First-principles data

According to PBEsol, 2H-Si has a shear modulus (Hill average) of 60.42 GPa, a Young's modulus (Hill average) of 149.2 GPa, an energy relative to the diamond structure of 9.20 meV/atom, a Poisson's ratio (Hill average) of 0.235 and a Vickers hardness (empirical estimate) of 9.123 GPa. Measurements on Si (Fd-3m) find a shear modulus of 66.6 GPa (isotropic aggregate from single-crystal elastic constants), a Young's modulus of 170 GPa (single crystal, LSI chip) and a Poisson's ratio of 0.279. Measurements on Si (cubic, Fd-3m) find a Knoop hardness of 1150 kgf/mm² (298 K).
According to EAM (force field), intermetallic NiAl5 in P4/mmm has a shear modulus (Hill average) of 30.77 GPa, a Young's modulus (Hill average) of 81.88 GPa, an elastic constant C11 of 134.2 GPa, an elastic constant C12 of 56.69 GPa, an elastic constant C13 of 65.23 GPa and an elastic constant C33 of 92.47 GPa.
At the PBEsol level, 4H-ZnS (P63mc symmetry prior to optimization) shows a shear modulus (Hill average) of 34.43 GPa, a Young's modulus (Hill average) of 90.18 GPa, an energy relative to the zinc blende structure of 1.37 meV/atom, a Poisson's ratio (Hill average) of 0.310 and a longitudinal speed of sound in a polycrystal of 5.450 km/s. When ZnS (F-43m) is measured, the longitudinal speed of sound is 5.4 km/s (from the elastic moduli and density). When ZnS (cubic, F-43m) is measured, the shear modulus is 33 GPa (293 K, polycrystal average from single-crystal data). When ZnS (phase not stated) is measured, the Young's modulus is 74 GPa (standard grade). When ZnS (sphalerite, F-43m) is measured, the Poisson's ratio is 0.31 (isotropic polycrystal average).
At the PET-OMAD-S (machine-learned potential) level, magnesium silver antimonide (MgAgSb) in F-43m shows a shear modulus (Hill average) of 15.25 GPa, a Young's modulus (Hill average) of 42.26 GPa, an elastic constant C11 of 69.18 GPa, an elastic constant C12 of 58.21 GPa, an elastic constant C44 of 29.32 GPa and a Poisson's ratio (Hill average) of 0.386. Experiment gives MgAgSb (I-4c2) a Young's modulus of 55 GPa (polycrystal, nanostructure, indentation).
At the PBEsol level, NbAsP in Cm shows a shear modulus (Hill average) of 104.2 GPa, a Young's modulus (Hill average) of 254.4 GPa, a highest zone-centre vibration of the computed cell of 375.1 cm⁻¹, an energy of mixing from NbAs2 and NbP2 in the C2/m structure of 16.64 meV/atom, a Poisson's ratio (Hill average) of 0.221 and a longitudinal speed of sound in a polycrystal of 6.635 km/s.
At the PET-OMat-S (machine-learned potential) level, tantalum vanadium nitride (TaVN) in P3m1 shows a shear modulus (Hill average) of 94.97 GPa, a Young's modulus (Hill average) of 251.1 GPa, an elastic constant C11 of 395.0 GPa, an elastic constant C12 of 140.3 GPa, an elastic constant C13 of 163.7 GPa and an elastic constant C33 of 393.9 GPa.
At the MACE-MPA-0 (machine-learned potential) level, B2 CuSc shows a shear modulus (Hill average) of 42.25 GPa, a Young's modulus (Hill average) of 107.7 GPa, an elastic constant C11 of 130.6 GPa, an elastic constant C12 of 53.73 GPa, an elastic constant C44 of 45.01 GPa and a Poisson's ratio (Hill average) of 0.274.
According to PBE, chalcopyrite ZnSnAs2 has a shear modulus (Hill average) of 30.58 GPa, a Young's modulus (Hill average) of 77.16 GPa, an elastic constant C11 of 80.63 GPa, an elastic constant C12 of 40.43 GPa, an elastic constant C13 of 40.15 GPa and an elastic constant C33 of 82.78 GPa. In experiments on ZnSnAs2 (I-42d), the Young's modulus is 98 GPa.